Computed values

HSE06 run on hexagonal silver chloride AgCl (space group P6_3/mmc) finished: strongest infrared line in HSE06 = 99 cm⁻¹, strength of the strongest infrared line in HSE06 = 151 km/mol per formula unit, strength per volume of all the infrared lines in HSE06 = 5.05 km/mol per Å³, share of the strongest infrared line in the strength of all, in HSE06 = 67 %, highest vibration at Γ, without the longitudinal shift, in HSE06 = 183 cm⁻¹ [experimental value: AgCl (Fm-3m): highest zone-centre phonon 119 cm⁻¹ (25 K, far-infrared reflection)]